DFT results

WMgNa$_4$N$_4$ [#23], (010) face
functional: r²SCAN
specific surface energy: 0.67 J m⁻²

Zr$_5$K$_4$O$_{12}$ [#164]
functional: r²SCAN
DOS effective mass m$_d$* of the conduction band: 1.6 m_0
conduction band effective density of states N$_c$ at room temperature: 4.9e+19 per cm³
gap to the next-higher conduction band: 0.52 eV
effective mass of holes: 2.3 m_0
m*$_{DOS}$,h: 2.7 m_0
hole effective density of states (Nv) at room temperature: 1.1e+20 per cm³

P$\bar{4}$m2 Ga$_2$AsP(112) [zincblende (110)] deposited on F$\bar{4}$3m ZnTe(110)
functional: r2SCAN+rVV10 with HSE06 band edges
VBM of the film relative to the substrate: 0.18 eV
CBM of the film relative to the substrate: -0.09 eV

Pu$_3$CdRb$_4$O$_{12}$ [#229]
functional: r²SCAN
energy above hull (E$_{hull}$): 11 meV/atom
cohesive energy E$_c$: 4.81 eV/atom
density ρ: 7.30 g/cm3
formation enthalpy with spin-orbit coupling: -2.481 eV/atom

Hf$_4$CN [#65]
functional: LAK
density of states N(E) averaged over approximately E$_F$ ± 0.4 eV: 0.396 states/eV per atom

MgAl2O4 [Cmcm]
functional: r²SCAN
remark: without LO-TO splitting
highest Γ-point phonon frequency: 807 cm⁻¹
experimental value: MgAl2O4 (cubic spinel, Fd-3m): highest zone-centre phonon 768 cm⁻¹ (single crystal, confocal Raman)

CaY$_2$CBi [#123]
functional: r²SCAN
reflectivity for light of wavelength 450 nm: 35 %
reflectivity for light of wavelength 550 nm: 31 %
reflectivity for light of wavelength 633 nm: 31 %
reflectivity for light of wavelength 650 nm: 32 %

Pd3Pt2Ni3 [R3m], at 8 GPa
functional: MACE-MPA-0 (machine-learned potential)
V/N: 13.5 Å³/atom

V$_2$Ba$_2$O$_7$ [#12], n-type carriers
functional: r2SCAN + SOC
thermoelectric power (TEP) at 600 K with doping of 1e+18 per cubic centimetre: -794 μV K⁻¹
thermoelectric power (TEP) at 600 K with doping of 1e+19 per cubic centimetre: -595 μV K⁻¹
thermoelectric power (TEP) at 600 K with doping of 1e+20 per cubic centimetre: -397 μV K⁻¹
thermoelectric power (TEP) at 600 K with doping of 1e+21 per cubic centimetre: -201 μV K⁻¹

Pt$_3$Rh$_2$Ru$_4$ [#12]
functional: r²SCAN
interband ε$_2$ at 3 eV: 18
interband ε$_2$ at 5 eV: 4.8

Ni$_2$SiTe [#160]
functional: r²SCAN
V/N: 16.3 Å³/atom

HgI [#67]
functional: optB88-vdW
V/N: 39.9 Å³/atom
experimental value: HgI (I4/mmm): volume 34.92 Å³/atom (150 K, diffraction)

Ti4CdAu [P4/mmm], 1 + 1 superlattice
functional: HSE06
V/N: 17.7 Å³/atom

SnCdAg$_2$SeS$_3$ [#8], missing S atom, site 4b at 0.37 0.26 0.24
functional: r2SCAN+rVV10 with HSE06 band edges
remark: further charges may be stable
(2+/0) defect level above the top of the valence band: 0.21 eV
(2+/0) defect level below the bottom of the conduction band: 0.91 eV

Ba$_2$GeTe$_2$Se$_2$ [#11], at 300 K
functional: r2SCAN+rVV10
κ$_{lat}$ (a axis): 0.84 W m-1 K-1
b-direction phonon thermal conductivity k$_{ph}$: 0.96 W m-1 K-1
phonon thermal conductivity parallel to c: 0.93 W m-1 K-1

VCrNi6 [Pmm2]
functional: r²SCAN
shortest Ni–Ni distance: 2.46 angstrom
closest Cr–Ni contact distance: 2.47 angstrom
closest V–Ni contact distance: 2.47 angstrom

V$_4$BaO$_9$ [#13], at 300 K
functional: r2SCAN+U
median group velocity v$_g$ of the heat carriers in the direction of maximum thermal conductivity: 2.2 km s⁻¹
median heat-carrier lifetime in the most thermally conductive direction: 5.1 ps

Y$_3$LaAs$_4$ [#65]
functional: r2SCAN+rVV10
elastic stiffness constant C$_{11}$: 148 GPa
elastic stiffness constant C$_{12}$: 26.2 GPa
elastic stiffness constant C$_{13}$: 66.0 GPa
elastic stiffness constant C$_{22}$: 189 GPa
elastic stiffness constant C$_{23}$: 26.0 GPa
elastic stiffness constant C$_{33}$: 147 GPa

Si$_5$B$_{10}$C$_{85}$ glass (at.%, 3.046 g/cm3)
functional: r2SCAN+rVV10
remark: a learned potential made the glass
Cahill-Pohl lower limit to the thermal conductivity at room temperature: 1.9 W m-1 K-1
high-temperature limit of the Cahill-Pohl minimum thermal conductivity: 4.9 W m-1 K-1
longitudinal acoustic (LA) sound velocity v$_{LA}$: 14.4 km s⁻¹
shear wave velocity: 8.88 km s⁻¹

BiAlLa$_6$ [#123]
functional: r²SCAN
enthalpy of formation: -0.41 eV/atom

InZn$_2$AgSe$_4$ [#121], -3% biaxial strain in the (001) plane
functional: PBEsol
V/N: 24.1 Å³/atom

pyrite-type ZnO$_2$, (210) face, a half layer of O termination above a half layer of Zn, a half layer of O, a half layer of O, a half layer of Zn, a half layer of O and O
functional: r²SCAN
mean specific surface energy: 1.15 J m⁻²
energy of occupied surface states above the valence band maximum: 0.14 eV
onset of empty surface states below the bulk CB edge: 0.23 eV
average tensile surface stress (τ$_{11}$ + τ$_{22}$)/2: 1.7 N/m

Sr2Au7Zn [P-4m2]
functional: r²SCAN
density of states at the Fermi level with spin-orbit coupling: 0.48 per eV per atom

Ge$_{18}$P$_7$Te$_{75}$ glass (at.%)
functional: r2SCAN+rVV10
remark: a learned potential made the glass; this method failed its lab check; its conductivities tend to be low
κ$_{AF}$(600 K): 0.128 W m-1 K-1